Compound & Space group & System & Functional & Remark & Result \\
\hline
tetragonal NiCoSi$_{4}$ & P4/mmm, tetragonal & for T = 600 K & r2SCAN meta-GGA & - & cubic anharmonicity of the forces at classical thermal amplitudes as a percentage of the harmonic term 21; percentage share of four-phonon interactions in the scattering of heat-conducting phonons 10; percentage contribution of tunneling to thermal conductivity 2 \\
orthorhombic Zn$_{2}$RuCa$_{2}$ & Immm, orthorhombic & 99Ru nuclear gamma resonance (NGR) spectrum & r2SCAN meta-GGA & - & Ru isomer shift relative to Ru metal -0.31 mm/s; electric quadrupole interaction parameter eQV_zz for ruthenium 0.45 mm/s; main component V$_{zz}$ of the EFG tensor at Ru 5.83 ×10²¹ V/m²; electric field gradient asymmetry η at the ruthenium nucleus 0.27 \\
TaS5 & P21/m & electrons & HSE06 + spin-orbit coupling & - & 300 K Seebeck coefficient when doped to 1e+18 carriers per cubic centimeter -7 μV K⁻¹; 300 K Seebeck coefficient when doped to 1e+19 carriers per cubic centimeter -7 μV K⁻¹ \\
(1 0 1)-oriented orthorhombic WPuC$_{2}$ surface & Pnma, orthorhombic & terminated by Pu over C & r2SCAN meta-GGA & - & surface formation energy 2.0 J m⁻² \\
V11Fe & Immm & - & r2SCAN meta-GGA & - & plasma frequency ω$_{p}$ 5.30 eV; Fermi velocity v$_{F}$ (rms) 3.42 ×10⁵ m/s; ρλ 6.71 ×10⁻¹⁶ Ω m²; lowest plasma frequency ω$_{p}$ 4.91 eV; largest principal plasma frequency 5.99 eV; resistivity–mean free path product along the best axis 5.23 ×10⁻¹⁶ Ω m² \\
indium monoselenide (0001) [P6$_{3}$/mmc] with a barium carbonate (100) overlayer & - & - & r2SCAN+rVV10 & - & ideal work of separation 0.237 J m⁻²; minimum interfacial distance 3.04 Å; interfacial dipole 0.0319 eV \\
Ca4SbAsO & I4mm & holes & HSE06 + spin-orbit coupling & - & 300 K Seebeck coefficient when doped to 1e+18 carriers per cubic centimeter 395 μV K⁻¹; 300 K Seebeck coefficient when doped to 1e+19 carriers per cubic centimeter 211 μV K⁻¹; 300 K Seebeck coefficient when doped to 1e+20 carriers per cubic centimeter 94 μV K⁻¹; 300 K Seebeck coefficient when doped to 1e+21 carriers per cubic centimeter 31 μV K⁻¹ \\
non-crystalline HfTaBiO$_{x}$ (Hf:Ta:Bi = 62:28:10) & - & - & r2SCAN with HSE06's shift & a learned potential made the glass & calculated E$_{Tauc}$ 4.629 eV; refractive index at 633 nm 2.122 \\
orthorhombic IrRu$_{3}$ & Pmmn, orthorhombic & - & r2SCAN meta-GGA & - & reflectivity at 450 nm 73 %; reflectivity at 550 nm 70 %; reflectivity at 633 nm 66 %; reflectivity at 650 nm 65 % \\
distrontium germanide (100) with a Zr$_{3}$GeO$_{8}$(001) overlayer & - & - & r2SCAN+rVV10 & - & ideal work of separation 1.90 J m⁻²; minimum interfacial distance 2.27 Å; interfacial dipole 2.97 eV \\
Pb4GeTe5 & I4 & - & HISS & - & calculated minimum direct energy gap 1.379 eV; reciprocal of the direction-averaged inverse hole effective mass 0.165 m₀ \\
hexagonal Ga$_{4}$BaO$_{7}$ & P6$_{3}$/m, hexagonal & - & r2SCAN shifted to the HSE06 gap & - & absorption threshold for vertical transitions at α = 1 μm⁻¹ 5.01 eV; calculated excess of the optical onset over the energy gap 0.12 eV; absorption threshold for vertical transitions at α = 10 μm⁻¹ 5.71 eV; direct contribution to the absorption coefficient at 589 nm 0.00 per μm; ideal solar cell efficiency for a 0.5 μm thick absorber with direct absorption only 0.0 % \\
monoclinic TaTiTe$_{4}$ & C2/m, monoclinic & - & r2SCAN+rVV10 & - & PDOS(E$_{F}$) of titanium 3d orbitals per eV per atom of Ti 1.25; PDOS(E$_{F}$) of tantalum 5d orbitals per eV per atom of Ta 1.09; PDOS(E$_{F}$) of tellurium 5s orbitals per eV per atom of Te 0.009; PDOS(E$_{F}$) of tellurium 5p orbitals per eV per atom of Te 0.18 \\
tetragonal IrMoZrHf & P4mm, tetragonal & - & HSE06 hybrid DFT & without LO-TO splitting & top zone-centre optical mode 223 cm⁻¹ \\
wurtzite-stannite CZSiS & - & - & r2SCAN+D4 & - & E$_{f}$ -0.7 eV atom⁻¹ \\
(0001)-oriented trigonal Nb$_{2}$Ta$_{7}$ surface & P$\bar{3}$m1, trigonal & terminated by Nb over Ta and, on the other side, terminated by Ta over Ta and Ta & r2SCAN meta-GGA & - & average surface formation energy 2.75 J m⁻²; tensile surface stress averaged over both faces and all in-plane directions 1.2 N/m \\
cubic ordered CsBa$_{0.5}$Ca$_{0.5}$H$_{3}$ & Fm$\bar{3}$m, cubic & - & an estimate of Ce³⁺'s light (PBEsol ΔSCF and a learned potential's force constants, scaled to measurement) & - & estimated photon energy of 5d → 4f emission from trivalent cerium 1.55 eV \\
tetragonal ZnCo$_{3}$Ti$_{2}$ & P4/mmm, tetragonal & - & r2SCAN + spin-orbit coupling & - & local orbital moment on Ti for spin quantisation along the c axis -0.009 μB \\
tetragonal dizinc titanate & - & F atom occupying an O lattice site (F$_{\mathrm{O}}$), 8d site (0.02, 0.26, 0.25) & r2SCAN with HSE06 band edges & further charges may be stable & transition level ε(0/1+) measured from the VBM 3.54 eV; transition level ε(0/1+) measured down from the CBM 0.62 eV \\
trigonal Rb$_{3}$ScP$_{2}$O$_{8}$ & P$\bar{3}$m1, trigonal & - & r2SCAN meta-GGA & - & static relative permittivity 11 \\
hexagonal Al$_{12}$Rh$_{4}$Ca$_{3}$ & P6$_{3}$/mmc, hexagonal & - & r2SCAN meta-GGA & - & elastic constant C$_{11}$ 224 GPa; elastic constant C$_{12}$ 71.2 GPa; elastic constant C$_{13}$ 51.0 GPa; elastic constant C$_{33}$ 232 GPa; elastic constant C$_{44}$ 68.3 GPa \\
monoclinic GaBa$_{5}$At$_{5}$ & C2/m, monoclinic & - & r2SCAN+rVV10 & - & E$_{f}$ -1.4 eV atom⁻¹ \\
tetragonal GaAgGeSe$_{4}$ & I$\bar{4}$, tetragonal & - & r2SCAN+rVV10 & - & root mean square atomic displacement (Ag, ∥ c, 298 K) 0.155 Å; rms displacement of Ag perpendicular to c at 298 K 0.161 Å; root mean square atomic displacement (Ga, ∥ c, 298 K) 0.116 Å; rms displacement of Ga perpendicular to c at 298 K 0.112 Å; root mean square atomic displacement (Ge, ∥ c, 298 K) 0.105 Å; rms displacement of Ge perpendicular to c at 298 K 0.115 Å \\
monoclinic Tb$_{5}$C$_{2}$Br$_{9}$ & P2$_{1}$/c, monoclinic & - & r2SCAN+rVV10 & 4f levels left out & calculated direct band gap 0.85 eV \\